Simulation summary

According to r2SCAN, CsTlO₄C (P6̄) has an electronic permittivity by r2SCAN of 4.16.
According to PW91, CuAuInSb (P3m1) has a density of states within about 0.2 eV of the Fermi level of 0.334 states/eV per atom and a mean Fermi velocity of 9.638 10⁵ m/s.
According to PBEsol, KNa2Sb (Fm-3m) (at 3 GPa) has a lowest optical phonon at the zone centre (negative if imaginary) of 116.2 cm⁻¹, a mean lattice thermal conductivity at 300 K of 2.853 W/(m K) and a mean lattice thermal conductivity at 300 K with a single isotope of each element of 2.860 W/(m K).
At the r²SCAN+rVV10 level, ZrHg₃Se₂Cl₆ (P2₁/c) shows a net moment of 0.0 μB/atom.
According to PBEsol, NaAsCO (R3m) has an energy of formation of -0.3 eV/atom.
According to MACE-MPA-0 (machine-learned potential), Al₂LaGe₂ (P3̄m1) has a volume of 23 Å³/atom. In experiments on Al2LaGe2 (P-3m1), the volume is 22.43 Å³/atom (diffraction).
According to PBEsol, Mo2CGe (P63/mmc) has a resistivity from phonons at 300 K (in the basal plane) of 28.73 μΩ cm, a resistivity from phonons at 300 K (along c) of 38.92 μΩ cm, an electron-phonon coupling constant λ of 0.793 and an electrons' mean free path at 300 K of 3.214 nm.
According to r2SCAN, Ta₂B (I4/mcm) has a density of 15.19 g/cm³, an energy above competing phases of 31 meV/atom, a cohesive energy of 7.95 eV/atom and a states at Fermi level of 0.44 per eV per atom. As measured, it has a density of 15.21 g/cm³ (tetragonal, theoretical density).
At the PBE+D3(BJ) level, BaAlGe (P-6m2) shows a bulk modulus of 46 GPa.
According to a learned potential, on a structure that the potential relaxed and DFT didn't, BeCuLiP₂ (I4̄m2) has a volume by a learned potential, on a structure that it relaxed and DFT didn't of 13.67 Å³ per atom, a formation energy by a learned potential, on a structure that it relaxed and DFT didn't of -0.322 eV per atom and an energy above rivals by a learned potential, on a structure that it relaxed and DFT didn't of 148 meV per atom.
According to r²SCAN+rVV10, PdK₂Te₂ (Immm) has a static permittivity of 10.
According to r²SCAN+U, NiK₂F₅ (P2₁2₁2₁) has a shear modulus of 23 GPa and a Young's modulus of 57 GPa.
At the r2SCAN level, TiSrSiO₅ (C2/c) shows a net moment of 0.0 μB/atom.
According to PBEsol, Ac2SbTe (I41/amd) has a net moment of 0.0 μB/atom.
According to r2SCAN, RbBeF3 (P212121) has a volume of 16 Å³/atom.
At the r²SCAN+U level, CdFeF4 (I41) shows a density of 5.41 g/cm³ and an energy above competing phases of 35 meV/atom.